Calculated properties

## 4H-Ag, initially P63/mmc
SCC-DFTB (tight binding) results
volume per atom: 19.3 A^3/atom
expt.: volume 18.04 Å³/atom (diffraction)

## Sc2Al [#194]
PET-OMAD-S (machine-learned potential) results
volume per atom: 20.6 A^3/atom

## Tl4HgTe2Se [Iba2]
r2SCAN+rVV10 results
volume per atom: 31.3 A^3/atom

## Co3Ni2Be5 [#123], spin-restricted
r²SCAN results
volume per atom: 8.6 A^3/atom

## PSI3 [#160]
optB86b-vdW results
volume per atom: 41.6 A^3/atom

## NaAg(NO2)2 [#8]
r²SCAN results
volume per atom: 13.3 A^3/atom
expt.: NaAg(NO2)2 (F222): volume 14.32 Å³/atom (diffraction)

## Lu2O2S [#164]
HSE06+D3 results
volume per atom: 15.0 A^3/atom

## YNi2Ge2 [I4/mmm]
r²SCAN results
volume per atom: 15.9 A^3/atom

## perovskite KZnF3 [Pm-3m], at 3 GPa
PET-MAD-S 1.6 (machine-learned potential) results
volume per atom: 12.8 A^3/atom
expt.: KZnF3 (Pm-3m) at ambient pressure: volume 13.29 Å³/atom (diffraction)

## antifluorite Li2Se, +1% uniaxial deformation along [111]
PBEsol results
volume per atom: 17.7 A^3/atom
expt.: unstrained Li2Se (Fm-3m): volume 18.05 Å³/atom (diffraction)

## Ca2Rh2Zn [#15]
r²SCAN results
volume per atom: 20.3 A^3/atom

## rock-salt CaO, -1.6% uniaxial deformation along [111]
rigid-ion Morse (force field) results
volume per atom: 13.5 A^3/atom
expt.: unstrained CaO (Fm-3m): volume 13.95 Å³/atom (298 K, diffraction)

## Li4OsIr [#194]
r²SCAN results
volume per atom: 14.5 A^3/atom

## rock-salt SrS [#225], P = 1 GPa
r²SCAN results
volume per atom: 27.1 A^3/atom
expt.: SrS (Fm-3m) at ambient pressure: volume 27.26 Å³/atom (diffraction)

## ordered Ta0.5Nb0.5N [#187]
MACE-MPA-0 (machine-learned potential) results
volume per atom: 10.9 A^3/atom

## epsilon-Ti2N [P42/mnm]
PBEsol results
volume per atom: 12.0 A^3/atom
expt.: volume 12.37 Å³/atom (diffraction)

## WC-type ZrTe
PBE results
volume per atom: 24.2 A^3/atom
expt.: volume 23.68 Å³/atom (diffraction)

## RaSr3 [#221]
r²SCAN results
volume per atom: 60.9 A^3/atom

## TlAlS2 [#140]
r2SCAN+rVV10 results
volume per atom: 23.2 A^3/atom

## LiMg4AlP4 [#156]
r²SCAN results
volume per atom: 18.5 A^3/atom

## D011 NiAl3
r²SCAN results
volume per atom: 14.3 A^3/atom

## ZB InP
LDA results
volume per atom: 24.6 A^3/atom
expt.: volume 25.41 Å³/atom (diffraction)

## PtCuAl2 [#187]
vdW-DF-C09 results
volume per atom: 14.4 A^3/atom

## Hf5Sn2S12 [#164], spin-restricted
PBE results
volume per atom: 28.0 A^3/atom

## rock-salt PbSe [#225]
SCAN results
volume per atom: 29.1 A^3/atom
expt.: volume 28.71 Å³/atom (diffraction)

## AlCu [P-6m2]
RPBE results
volume per atom: 14.0 A^3/atom
expt.: AlCu (C2/m): volume 14.03 Å³/atom (diffraction)

## Ba2YTi3O8 [#123]
r²SCAN results
volume per atom: 12.8 A^3/atom

## KTeS [#122]
r2SCAN+rVV10 results
volume per atom: 32.5 A^3/atom

## Cs3BSb2 [P21/c]
r2SCAN+rVV10 results
volume per atom: 46.9 A^3/atom

## SiC [P3m1], -1% uniaxial strain along [1-100]
Tersoff (force field) results
volume per atom: 10.5 A^3/atom
expt.: unstrained SiC (24-layer polytype, R3m): volume 10.37 Å³/atom (diffraction)

## Co2BeSi [#4]
r²SCAN results
volume per atom: 9.8 A^3/atom

## RbBr3 [#62]
r2SCAN+rVV10 results
volume per atom: 34.0 A^3/atom